First-principles data

Task: estimate the TM result for the (100) face of CaRu2C2 [I4/mmm] (film thickness 5.7 Å).
Answer: DOS near EF (about ±0.2 eV) 0.485 states/eV per atom

Task: estimate the r²SCAN+rVV10 result for P-6m2 MoP(0001) on Fm-3m Ag(111), fit 3.
Answer: interface separation energy 2.96 J m-2, smallest cross-interface atomic separation 2.66 angstrom and V_CPD -0.252 eV

Q: What does PBEsol give for Li2Ba2AsBi [Pmma]?
A: The relative energy vs. P-6m2 ordering is 2.112 meV atom⁻¹.

Q: What does HSE06 give for AgCuAl2O4 [P-6m2] (-0.5% (0001) biaxial strain)?
A: The calculated band gap Eg is 2.47 eV.

Task: estimate the r2SCAN result for Ti2RhGa [F-43m].
Answer: unscreened free-carrier plasma energy ħω_p 2.61 eV, lowest plasmon frequency 14.80 eV, solar absorptance of an opaque sample 47 %, T_lum (film thickness 10 nm) 13 % and mean imaginary dielectric constant ε₂ due to interband transitions at wavelengths of 800 to 2500 nm 13

Q: What does r²SCAN+rVV10 give for ordered Mg0.5Cd0.5Te0.75Se0.25 [C2]?
A: The pressure coefficient of the band gap dE_g/dP is 74.4 meV/GPa, the calculated slope of Eg versus the natural logarithm of volume is -3.20 eV, the calculated direct band gap deformation potential ∂Eg,dir/∂ln V is -3.20 eV and the bulk modulus of elasticity is 43.1 GPa.

Task: estimate the r2SCAN result for YCoOs [Imma].
Answer: net magnetization 0.00 Bohr magnetons per atom

Q: What does PET-MAD-S 1.6 (machine-learned potential) give for Ti5Cd3 [Cmmm] (remark: without LO-TO splitting)?
A: The highest-frequency Γ mode without LO–TO splitting is 239 cm⁻¹.

Task: estimate the r²SCAN+rVV10 result for Na2MgSn2Se6 [C2/m].
Answer: Na-site Vzz -0.30 ×10²¹ V/m², ηQ(Na) 0.76, magnitude of the Na quadrupole coupling constant 0.761 MHz, frequency of the uppermost Na NQR line 0.415 MHz, Mg-site Vzz -0.39 ×10²¹ V/m² and ηQ(Mg) 0.09

Q: What does r2SCAN give for Ba(N3)2 [P2_1/m]?
A: The net magnetization is 0.00 Bohr magnetons per atom.

Q: What does LDA give for AlB2-type TiB2?
A: The shear modulus (isotropic average) is 280 GPa, the Young's modulus of a randomly oriented polycrystal is 630 GPa, the polycrystalline Poisson's ratio ν is 0.125, the elastic stiffness coefficient c11 is 703 GPa, the elastic stiffness coefficient c12 is 77.6 GPa and the elastic stiffness coefficient c13 is 121 GPa.
In the lab, TiB2 (P6/mmm) shows a shear modulus of 255 GPa (polycrystal, 293 K, evaluated trend of published measurements), a Young's modulus of 540 GPa (ceramic, hot pressed), a Poisson's ratio of 0.11 (298 K), a C11 of 660 GPa (single crystal, dynamic resonance), a C12 of 56.5 GPa (single crystal, 300 K, rectangular parallelepiped resonance) and a C13 of 99 GPa (hexagonal).

Q: What does PBEsol give for Bi2SnO5 [Cmc2_1]?
A: The lowest optical-branch frequency at the BZ center (negative for an imaginary mode) is 60.59 cm⁻¹.

Q: What does HSE06 give for NaAgSnCl6 [P-31c]?
A: The calculated smallest valence-to-conduction band separation at the same k-point is 2.85 eV, the calculated Eg (with SOC) is 2.83 eV and the calculated lowest direct bandgap including spin-orbit interaction is 2.83 eV.

Task: estimate the r2SCAN result for Sr2FeH6 [Fm-3m].
Answer: dimensionless Fröhlich coupling strength for electrons 2.98, electron polaron binding energy Ep 141 meV, polaron effective mass m*p (electron) 2.4 m₀ and average LO phonon energy 45 meV

Task: estimate the r2SCAN result for Co2NiZnN [P4/mmm].
Answer: lowest optical-branch frequency at the BZ center (negative for an imaginary mode) 152.1 cm⁻¹

Q: What does PBEsol give for a thin film exposing the (010) face of KCNS (film thickness ~13 Å)?
A: The CBM depth below vacuum is 1.89 eV.